Computed values

With r²SCAN+rVV10, we obtain for Tl$_4$OF$_2$ (space group I$\bar{4}$2m) an electron effective mass of 0.28 m₀.
With r2SCAN meta-GGA, we obtain for Zn$_2$In$_3$Ga$_4$ (space group P$\bar{1}$) a mean Bader charge on zinc atoms of -0.09 e, a mean Bader charge on indium atoms of 0.25 e and a mean Bader charge on gallium atoms of -0.14 e.
Calculations on a $\mathrm{N_{Se}}$ center in MgZn$_7$Se$_8$ (space group F$\bar{4}$3m) (crystallographic site 16e at (0.13, 0.13, 0.13), synthesis conditions most favoring the defect) with r²SCAN with HSE06 band edges (remark: further charges may be stable) yield a formation energy for E$_F$ in the middle of the band gap of 1.53 eV.
Calculations on La2ScGaO6 (space group P21/c) with r2SCAN meta-GGA yield an occupation n_5d per La atom of 1.1, a La 5d-band center vs. VBM (occupied states) of -2.23 eV, an occupation n_4f per La atom of 0.2, a La 4f-band center vs. VBM (occupied states) of -1.38 eV, an occupation n_3d per Sc atom of 1.2 and a Sc 3d-band center vs. VBM (occupied states) of -2.25 eV.
With r2SCAN meta-GGA, we obtain for the (211) facet of Rh$_3$In$_3$Ge$_4$ (space group Im$\bar{3}$m) an E$_{vac}$ − E$_F$ of 4.32 eV.
Calculations on the (10$\bar{1}$) facet of Ba$_3$Mg$_2$Bi$_4$ (space group C2/m) with r²SCAN+rVV10 yield a γ$_{surf}$ of 0.57 J/m².
With r2SCAN meta-GGA, we obtain for BaAu$_2$P$_4$ (space group Fddd) an average volume per atom of 23.3 Å³/atom. Experimentally, it has a volume of 22.54 Å³/atom (293 K, diffraction).
With r²SCAN + spin-orbit coupling, we obtain for p-type conduction in Li$_2$Ga$_2$GeS$_6$ (space group Fdd2) a thermopower at 600 K for a doping level of 1e+18 cm⁻³ of 678 uV/K, a thermopower at 600 K for a doping level of 1e+19 cm⁻³ of 480 uV/K, a thermopower at 600 K for a doping level of 1e+20 cm⁻³ of 289 uV/K and a thermopower at 600 K for a doping level of 1e+21 cm⁻³ of 131 uV/K.
With r²SCAN+rVV10, we obtain for Ba$_8$Sb$_5$Te (space group I$\bar{4}$) an occupation n_5p per Ba atom of 6.0, a barycentre of the filled part of the Ba 5p band referenced to the Fermi energy of -13.24 eV, an occupation n_5s per Sb atom of 1.8, a barycentre of the filled part of the Sb 5s band referenced to the Fermi energy of -7.59 eV, an occupation n_5p per Sb atom of 4.9 and a barycentre of the filled part of the Sb 5p band referenced to the Fermi energy of -0.74 eV.
With r2SCAN meta-GGA, we obtain for Ti$_2$Os$_3$Si (space group Cmcm) an average volume per atom of 13.9 Å³/atom.
With r²SCAN+rVV10, we obtain for C$_6$H$_{10}$O$_3$ (space group P$\bar{1}$) an electron effective mass of 5.60 m₀.
With r2SCAN meta-GGA, we obtain for Sb on Si's site next to Zn on Si's site in diamond cubic Si (space group Fd-3m) a trap level E$_t$ − E$_v$ (0/−) of 0.17 eV.
With DFT (PBEsol), we obtain for Sc7Ge2Te2 (space group Imm2) a compression modulus of 80 GPa.
With DFT (PBEsol), we obtain for Fe$_6$AlGa (space group P4/mmm) (1:1 superlattice) an average volume per atom of 11.4 Å³/atom.
Calculations on BaFeSn$_2$F$_8$ (space group P$\bar{1}$) with r²SCAN+U yield a compression modulus of 45 GPa.
With DFT-LDA, we obtain for MgB$_2$S$_4$ (space group I4/m) an enthalpy of formation of -0.75 eV per atom.
Calculations on ScTiCoRu (space group P4mm) with r2SCAN meta-GGA yield a R at λ = 450 nm of 52 %, a R at λ = 550 nm of 51 %, a R at λ = 633 nm of 51 % and a R at λ = 650 nm of 50 %.
With r²SCAN+rVV10, we obtain for CaYZnGaAs$_2$O$_2$ (space group R3m) an enthalpy of formation of -1.88 eV per atom.
With r²SCAN+rVV10 with HSE06 band edges, we obtain for a film of Cu(001) on CdF$_2$(110) an electron injection barrier of 0.74 eV.
Calculations on BaMn2P2 (space group I4/mmm) (at 600 K) with r2SCAN meta-GGA yield a median heat-carrier MFP of 10 nm, a median speed of heat-carrying phonons of 2.3 km/s and a median heat-carrier lifetime of 5.4 ps.
Calculations on Sr$_2$Ni$_3$CuSb$_4$ (space group P$\bar{4}$m2) with r2SCAN meta-GGA yield an occupation n_5p per Sb atom of 4.0 and a barycentre of the filled part of the Sb 5p band referenced to the Fermi energy of -3.40 eV.
Calculations on Y$_2$SnSe$_4$ (space group Cmcm) with r²SCAN+rVV10 yield a calculated band gap of 1.17 eV.
With r²SCAN+rVV10, we obtain for Sc$_2$GeTe$_4$ (space group C2/m) a maximum phonon wavenumber of 259 cm⁻¹, a highest LO phonon frequency at Γ of 259 cm⁻¹, a phonon band centre of 120 cm⁻¹, a Debye temperature θ$_D$ from the average phonon frequency of 229 K, a largest frequency gap in the phonon band structure of 0 cm⁻¹ and a zero-point energy of 22.2 meV atom⁻¹.
With r²SCAN, against HSE06's band edges, we obtain for interstitial H in La3Ga5O12 (space group Ia-3d) a donor transition level below the conduction band minimum of 0.92 eV, an acceptor CTL w.r.t. VBM of 3.85 eV, a min(E$_T$ − E$_V$, E$_C$ − E$_T$) for the deepest defect level of 0.92 eV and a formation energy of interstitial H⁺ with the Fermi level at the valence band maximum (H$_2$ gas reference) of -2.10 eV.